Simulation summary

PBEsol+DMFT gives orthorhombic NiSi in Pnma (+3% biaxial strain in the (001) plane) an electronic specific-heat coefficient γ of 1.246 mJ/(mol K²). When unstrained NiSi (Pnma) is measured, the Sommerfeld coefficient is 1.73 mJ/(mol K²).
r2SCAN meta-GGA predicts that Li₃InPu₃S₈ in R3̄m has a hull distance of 44 meV per atom, a cohesive energy of 4.35 eV/atom, an electronic density of states at the Fermi level N(EF) of 0.52 per eV per atom, a bare electronic specific heat coefficient γ of 18.6 mJ/(mol K²), a ρ_calc of 5.63 g/cm^3 and a SOC-corrected formation energy of -1.653 eV/atom.
PBEsol+DMFT gives Ni₄In₃Sn₂Sb in P3m1 (-1.2% biaxial strain in the (0001) plane) an electronic specific-heat coefficient γ of 10.30 mJ/(mol K²).
r2SCAN meta-GGA gives Rh2Ga9 in Pc a hull distance of 5 meV per atom, a cohesive energy of 3.65 eV/atom, an electronic density of states at the Fermi level N(EF) of 0.22 per eV per atom, a bare electronic specific heat coefficient γ of 5.6 mJ/(mol K²) and a ρ_calc of 7.72 g/cm^3. Experiment gives it a Sommerfeld coefficient of 7.6 mJ/(mol K²) (Rh2Ga9 type).
r2SCAN meta-GGA predicts that Rh₂Zn₂B in P4/mbm has a hull distance of 41 meV per atom, a cohesive energy of 4.41 eV/atom, an electronic density of states at the Fermi level N(EF) of 0.25 per eV per atom, a bare electronic specific heat coefficient γ of 2.90 mJ/(mol K²) and a ρ_calc of 8.91 g/cm^3.
r2SCAN meta-GGA predicts that LaCrS₃ in Pnma has a phonon entropy Sph(50 K) of 9.5 J/(mol K), a phonon entropy Sph(100 K) of 38.0 J/(mol K), a phonon entropy Sph(200 K) of 96.0 J/(mol K), a phonon entropy Sph(298 K) of 139.0 J/(mol K), a phonon entropy Sph(600 K) of 221.5 J/(mol K) and a phonon entropy Sph(1000 K) of 284.5 J/(mol K).
PBEsol+DMFT predicts that B19 TiAu in Pmma (-1% biaxial strain in the (100) plane) has an electronic specific-heat coefficient γ of 15.174 mJ/(mol K²).
PBEsol+DMFT gives AlB2-type TiB₂ in P6/mmm (+3.6% uniaxial strain along [11-20]) an electronic specific-heat coefficient γ of 1.008 mJ/(mol K²). Measurements on unstrained TiB2 (P6/mmm) find a Sommerfeld coefficient of 1.401 mJ/(mol K²).